Calculated properties

Q: What does DFT-PBEsol give for BN [F-43m] (+1% biaxial strain in the (001) plane)?
A: The mh* (harmonic average over directions) is 0.516 m0, the Hill-averaged shear modulus GH is 379.3 GPa, the isotropic Young's modulus in the Voigt–Reuss–Hill (VRH) scheme is 844.9 GPa, the strain energy is 3.152 meV per atom and the mean in-plane normal stress in the tension-positive convention is 8.581 GPa.
Measurements on unstrained BN (cubic (c-BN), F-43m) find a shear modulus of 405 GPa. Measurements on unstrained BN (cubic, F-43m) find a Young's modulus of 900 GPa (polycrystal, 298 K, binderless sintered, grain size 2-12 um).

Q: What does r2SCAN+D4 give for cubic CdTe (-1.5% biaxial strain in the (110) plane)?
A: The mh* (harmonic average over directions) is 0.227 m0, the strain energy is 3.548 meV per atom and the mean in-plane normal stress in the tension-positive convention is -0.983 GPa.
Measurements on unstrained CdTe (F-43m) find a hole mass of 0.72 mₑ (of the heavy hole).